At the PBEsol, quasi-harmonic to first order, at constant pressure, with the electrons' part, if any level, orthorhombic perovskite calcium manganese oxide (CaMnO3) shows a heat capacity at constant pressure at 300 K by PBEsol of 98.5 J/(mol K).
According to PBEsol+DMFT, TiMnIr [#74] has an electronic heat capacity coefficient γ of 17.724 mJ/(mol K²).
According to r²SCAN, Ca5Pd4 [#62] has an energy above hull of 1 meV/atom, a cohesive energy of 3.62 eV/atom, a states at Fermi level of 0.36 per eV per atom, an unenhanced Sommerfeld coefficient of 7.65 mJ/(mol K²) and a density of 4.76 g/cm³.
According to PBEsol, barium metatantalate (BaTa2O6) [#123] has a heat capacity at constant pressure at 300 K of 181.26 J/(mol K), an entropy at 298.15 K of 201.06 J/(mol K), a long-wavelength refractive index (mean over directions) of 2.342 and a birefringence (extraordinary less ordinary index) of -0.035.
At the r²SCAN+rVV10 level, amorphous Sb48Ge5Se47 (remark: a learned potential made the glass) shows a vibrational entropy at 300 K of 5.42 k_B per atom and a zero-point energy of 21.6 meV/atom.
According to PBEsol+DMFT, HfRuRhAl [#216] has an electronic heat capacity coefficient γ of 0.616 mJ/(mol K²).
According to r²SCAN, Ba2Ni4Ga3Ge [#115] has an energy above hull of 156 meV/atom, a cohesive energy of 3.82 eV/atom, a states at Fermi level of 0.65 per eV per atom, an unenhanced Sommerfeld coefficient of 15.3 mJ/(mol K²) and a density of 6.58 g/cm³.
At the r²SCAN level, LaY2Cu6 [#191] shows an energy above hull of 16 meV/atom, a cohesive energy of 4.16 eV/atom, a states at Fermi level of 0.68 per eV per atom, an unenhanced Sommerfeld coefficient of 14.40 mJ/(mol K²) and a density of 6.79 g/cm³.
At the r²SCAN level, Y2Co3CuGe4 [#115] shows an energy above hull of 59 meV/atom, a cohesive energy of 4.68 eV/atom, a states at Fermi level of 0.52 per eV per atom, an unenhanced Sommerfeld coefficient of 12.3 mJ/(mol K²) and a density of 7.38 g/cm³.
According to r²SCAN+rVV10, Rb4In2S5 [#2] has an isochoric heat capacity (50 K) of 128 J/(mol K), an isochoric heat capacity (100 K) of 196 J/(mol K), an isochoric heat capacity (200 K) of 245 J/(mol K), an isochoric heat capacity (298 K) of 260 J/(mol K), an isochoric heat capacity (600 K) of 271 J/(mol K) and an isochoric heat capacity (1000 K) of 273 J/(mol K).
According to r²SCAN, Gd2Fe17C3 [R-3m] has an energy above hull of 37 meV/atom, a cohesive energy of 5.06 eV/atom, a states at Fermi level of 0.50 per eV per atom, an unenhanced Sommerfeld coefficient of 25.7 mJ/(mol K²) and a density of 7.81 g/cm³.
At the r²SCAN level, naumannite (disilver selenide) (Ag2Se) shows a lowest optical phonon at the zone centre (negative if imaginary) of 28.55 cm⁻¹, a mean linear thermal expansion coefficient at 300 K of 17.69 10⁻⁶/K, a mean Grüneisen parameter at 300 K of 1.678, a heat capacity at constant pressure at 300 K of 75.30 J/(mol K) and an entropy at 298.15 K of 148.47 J/(mol K). Experiment gives Ag2Se (P212121) a linear thermal expansion coefficient of 35.4 10⁻⁶/K (α, orthorhombic, 298 K), a heat capacity of 81.76 J/(mol K) (298 K) and a standard entropy of 150.3 J/(mol K) (298 K).
According to r²SCAN+rVV10, Bi2S3 [R-3c] has a vibrational entropy (50 K) of 39.5 J/(mol K), a vibrational entropy (100 K) of 88.0 J/(mol K), a vibrational entropy (200 K) of 158.5 J/(mol K), a vibrational entropy (298 K) of 204.5 J/(mol K), a vibrational entropy (600 K) of 289.5 J/(mol K) and a vibrational entropy (1000 K) of 353.0 J/(mol K). When Bi2S3 (Pnma) is measured, the standard entropy is 200.4 J/(mol K) (298.15 K, evaluated compilation).
According to PET-OMAD-S (machine-learned potential), magnesium chromate(VI) (MgCrO4) [#63] has a lowest optical phonon at the zone centre (negative if imaginary) of 125.2 cm⁻¹, a mean linear thermal expansion coefficient at 300 K of 12.76 10⁻⁶/K, a mean Grüneisen parameter at 300 K of 0.947, a heat capacity at constant pressure at 300 K of 108.30 J/(mol K) and an entropy at 298.15 K of 105.78 J/(mol K).
At the r²SCAN level, HfZrNbPd [#99] shows an energy above hull of 44 meV/atom, a cohesive energy of 5.99 eV/atom, a states at Fermi level of 0.79 per eV per atom, an unenhanced Sommerfeld coefficient of 7.40 mJ/(mol K²), a density of 10.2 g/cm³ and a formation energy with spin-orbit coupling of -0.342 eV/atom.
According to PBEsol+DMFT, Nb2RuCu [#123] has an electronic heat capacity coefficient γ of 8.528 mJ/(mol K²).
According to PET-OMAD-S (machine-learned potential), Y2ZrP3 [#139] has a lowest optical phonon at the zone centre (negative if imaginary) of 95.12 cm⁻¹, a mean linear thermal expansion coefficient at 300 K of 11.93 10⁻⁶/K, a mean Grüneisen parameter at 300 K of 1.869, a heat capacity at constant pressure at 300 K of 138.06 J/(mol K) and an entropy at 298.15 K of 167.70 J/(mol K).
At the r²SCAN level, AuZr2S4 [#227] shows an energy above hull of 136 meV/atom, a cohesive energy of 5.20 eV/atom, a states at Fermi level of 0.47 per eV per atom, an unenhanced Sommerfeld coefficient of 7.84 mJ/(mol K²), a density of 5.55 g/cm³ and a formation energy with spin-orbit coupling of -1.397 eV/atom.
At the PET-OMAD-S (machine-learned potential) level, MgCu2SiTe4 [#121] shows a lowest optical phonon at the zone centre (negative if imaginary) of 42.00 cm⁻¹, a mean linear thermal expansion coefficient at 300 K of 9.728 10⁻⁶/K, a mean Grüneisen parameter at 300 K of 1.037, a heat capacity at constant pressure at 300 K of 190.00 J/(mol K) and an entropy at 298.15 K of 314.16 J/(mol K).
According to r²SCAN, ScTi2PtN [#140] has an energy above hull of 0.0 meV/atom, a cohesive energy of 6.21 eV/atom, a states at Fermi level of 0.29 per eV per atom, an unenhanced Sommerfeld coefficient of 3.45 mJ/(mol K²), a density of 8.05 g/cm³ and a formation energy with spin-orbit coupling of -1.441 eV/atom.
According to r²SCAN, CaBe2P2 [#164] has an isochoric heat capacity (50 K) of 8.5 J/(mol K), an isochoric heat capacity (100 K) of 37.0 J/(mol K), an isochoric heat capacity (200 K) of 81.0 J/(mol K), an isochoric heat capacity (298 K) of 101.0 J/(mol K), an isochoric heat capacity (600 K) of 118.0 J/(mol K) and an isochoric heat capacity (1000 K) of 122.0 J/(mol K).
According to r²SCAN, YCo3Cu2 [#191] has an energy above hull of 43 meV/atom, a cohesive energy of 4.44 eV/atom, a states at Fermi level of 0.44 per eV per atom, an unenhanced Sommerfeld coefficient of 6.24 mJ/(mol K²) and a density of 7.72 g/cm³.
At the PBEsol+DMFT level, ScNiP (100) [#62] (film thickness 6.3 Å) shows an electronic heat capacity coefficient γ of 3.270 mJ/(mol K²).
At the PBEsol+DMFT level, Pd7Si [#225] shows an electronic heat capacity coefficient γ of 16.288 mJ/(mol K²).
At the r²SCAN+rVV10 level, Y5RuSb2 [#62] shows an energy above hull of 0.0 meV/atom, a cohesive energy of 5.14 eV/atom, a states at Fermi level of 0.73 per eV per atom, an unenhanced Sommerfeld coefficient of 13.76 mJ/(mol K²), a density of 6.15 g/cm³ and a formation energy with spin-orbit coupling of -0.888 eV/atom.
According to PBEsol+DMFT, WMoRuPt [#47] has an electronic heat capacity coefficient γ of 6.152 mJ/(mol K²).
At the r²SCAN level, La5Y [#65] shows an energy above hull of 6 meV/atom, a cohesive energy of 3.96 eV/atom, a states at Fermi level of 1.29 per eV per atom, an unenhanced Sommerfeld coefficient of 18.24 mJ/(mol K²) and a density of 5.82 g/cm³.
At the r²SCAN+rVV10 level, beta-tellurium(I) iodide (TeI) shows an isochoric heat capacity (50 K) of 31.8 J/(mol K), an isochoric heat capacity (100 K) of 43.4 J/(mol K), an isochoric heat capacity (200 K) of 48.0 J/(mol K), an isochoric heat capacity (298 K) of 49.0 J/(mol K), an isochoric heat capacity (600 K) of 49.6 J/(mol K) and an isochoric heat capacity (1000 K) of 49.8 J/(mol K).
At the r²SCAN level, Ti8Ge2Sb [#12] shows an energy above hull of 76 meV/atom, a cohesive energy of 4.79 eV/atom, a states at Fermi level of 0.77 per eV per atom, an unenhanced Sommerfeld coefficient of 19.9 mJ/(mol K²), a density of 5.82 g/cm³ and a formation energy with spin-orbit coupling of -0.451 eV/atom.
At the r²SCAN level, BaCoGe3 [I4mm] shows an energy above hull of 120 meV/atom, a cohesive energy of 3.98 eV/atom, a states at Fermi level of 0.38 per eV per atom, an unenhanced Sommerfeld coefficient of 4.50 mJ/(mol K²) and a density of 6.82 g/cm³.
According to PBEsol+DMFT, Ta3MoCo2 [Fmm2] (remark: doubtful: differences from other cells or methods may come from unequal k-meshes, smearings or other settings) has an electronic heat capacity coefficient γ of 12.828 mJ/(mol K²).
According to r²SCAN, La2PdAg2 [#38] has an energy above hull of 53 meV/atom, a cohesive energy of 4.00 eV/atom, a states at Fermi level of 0.60 per eV per atom, an unenhanced Sommerfeld coefficient of 7.05 mJ/(mol K²) and a density of 7.88 g/cm³.